## tetragonal CoNdSi (I4₁md)
r2SCAN results
stabilization energy of the best altermagnetic state over the best non-altermagnetic state: 0.0 meV per magnetic atom

## triclinic Ag₅Ga₂Zn₂ (P1̄)
r2SCAN results
electronic DOS at the Fermi energy: 0.28 per eV per atom

## PrInTe2 (R-3m)
HSE06 results
remark: 4f levels left out
theoretical min. direct gap: 1.14 eV

## tetragonal La₄Ni₃O₁₀ (I4/mmm)
r2SCAN results
bulk modulus K: 183 GPa
experimental value: La4Ni3O10 (monoclinic trilayer Ruddlesden-Popper, P21/c): bulk modulus 188 GPa (powder, 300 K, high-pressure synchrotron XRD)

## Ta4Co8CuAl3 (Pm-3m)
PBEsol+DMFT at 600 K with a fixed double counting results
percentage of magnetic-ion-derived states at the poorer edge of the DMFT gap E_g, reported as 0 if E_g is zero or set by a wide band: 0.00 %

## orthorhombic AlCoFe₁₄ (Cmmm), (110) facet, 4 Fe termination above Fe₃Co
r2SCAN results
vacuum work function: 4.0 eV

## hexagonal AgCeSn (P6₃mc)
r2SCAN results
total DOS at the Fermi energy calculated with SOC: 0.04 per eV per atom

## SrLaGaO4 (I4mm)
r2SCAN results
remark: signs depend on the cell's orientation
ionic contribution to the clamped EO tensor element r33: -2.80 pm/V
ionic contribution to the clamped EO tensor element r51: 1.09 pm/V
ionic contribution to the clamped EO tensor element r13: 1.05 pm/V

## Ir2In3 (P-3m1), (0001) surface, 16.5 Å film
MACE-MPA-0 (machine-learned potential) results
surface energy: 1.0 J m-2

## tetragonal Ge₂Pd₂PtRu (P4̄m2)
r2SCAN+rVV10 results
N(E) within ~0.4 eV of E_F: 0.676 states/eV per atom

## orthorhombic Cu₄Ge₄Zr₃ (Immm)
r2SCAN results
average volume per atom: 16 Å3/atom

## La2PdPtSi4 (Amm2)
r2SCAN results
spectral width of the indefinite-permittivity range: 0.00 eV
avg. Im ε_inter for λ from 800 to 2500 nm: 26